Formula, Space group, Case, Functional, Remark, Result, expt.
PI3, R-3, -, "r2SCAN, of the electrons alone", -, Δn 0.258; refractive index 2.330, -
HoAgZn2, Fm-3m, -, PBEsol, -, crystal density 9.59 g/cm^3; density of states at the Fermi level 0.35 per eV per atom, -
LiScS2 (lithium scandium sulfide), I41/amd, -, r2SCAN, -, high-frequency relative permittivity 6.66; lowest zone-center optical phonon frequency 132 cm-1; ω_max(Γ) with LO–TO splitting 431 cm-1; frequency of the softest polar mode 133 cm-1; birefringence Δn at zero frequency 0.51, -
ZnTe (zinc telluride), -, "(001) biaxial strain, ε = -0.8%", PBE+D3(BJ), -, theoretical lowest direct band-gap energy E_dir 1.326 eV, "unstrained ZnTe (cubic, F-43m): band gap 2.26 eV (300 K)"
ZrTaSi (zirconium tantalum silicide), Ima2, -, PBEsol, -, "electronic density of states near the Fermi level (within about 0.2 eV) 0.545 states/eV per atom; G_Hill 117.1 GPa; polycrystalline Young's modulus (Hill) 287.6 GPa; Drude plasma energy ħω_p averaged over directions 3.959 eV; bulk resistivity × MFP, directional mean 13.97 10⁻¹⁶ Ω m²; ν_VRH 0.228", -
zinc-blende ZnS, F-43m, at 2.5 GPa, PBEsol, -, elastic constant C44 48.58 GPa; ν_VRH 0.333; polycrystalline longitudinal elastic wave velocity v_l 5.604 km s⁻¹; S-wave velocity of the polycrystalline material 2.804 km s⁻¹; Debye temperature from elastic wave velocities 353.4 K, "ZnS (F-43m): C44 46.1 GPa (at room temperature, on a single crystal); ZnS (F-43m) at ambient pressure: Poisson's ratio 0.28 (multispectral grade), transverse speed of sound 2.776 km/s (295 K, Voigt-Reuss-Hill average of measured elastic constants); ZnS (cubic, F-43m) at ambient pressure: Debye temperature 315 K (300 K); ZnS (β, F-43m) at ambient pressure: longitudinal speed of sound 5.51 km/s"
Ta6Co7, R-3m, -, r2SCAN, -, crystal density 14.21 g/cm^3; energy above the convex hull of competing phases 65 meV atom⁻¹; E_coh per atom 6.34 eV atom⁻¹, -
MgMnV2O6 (magnesium manganese vanadium oxide), P1, -, r2SCAN+U, -, magnetic moment per atom 0.70 Bohr magnetons per atom, -
LiTaS3 (lithium tantalum sulfide), R3c, -, r2SCAN, -, "m*_DOS,e 2.98 m_e; smallest principal value of the conduction-band effective mass tensor 0.50 m_e; maximum directional electron effective mass 0.67 m_e; vertical energy gap from the conduction band edge to the next band up 0.34 eV; hole density-of-states effective mass 1.90 m_e; m_h* along the lightest direction 0.64 m_e", -
Pb2ZnWO6, Pnma, -, r2SCANh, -, theoretical energy band gap 3.53 eV, -
Hf2RhIn8 intermetallic, P4/mmm, -, r2SCAN, -, atomic volume 21.8 Å^3/atom, -
FePtF5 (iron platinum fluoride), P-1, -, r2SCAN+U, -, maximum magnetic moment on an individual atom 4.05 μ_B; saturation magnetization 0.00 T; min(E_non-FM) − E_FM -53 meV per magnetic atom, -
Ac2NiTcO6 (actinium nickel technetium oxide), P21/c, -, r2SCAN+U, -, theoretical E_g^dir 1.54 eV, -
LaCuMgSeS2, Cmcm, -, HSE06, -, theoretical energy band gap 1.92 eV, -
Er5Si3 (erbium silicide), P63/mcm, -, r2SCAN, -, ΔH_f -0.79 eV atom⁻¹, -
LiSmS2 (lithium samarium sulfide), P63mc, -, vdW-DF-cx, 4f levels left out, theoretical energy band gap 1.92 eV, -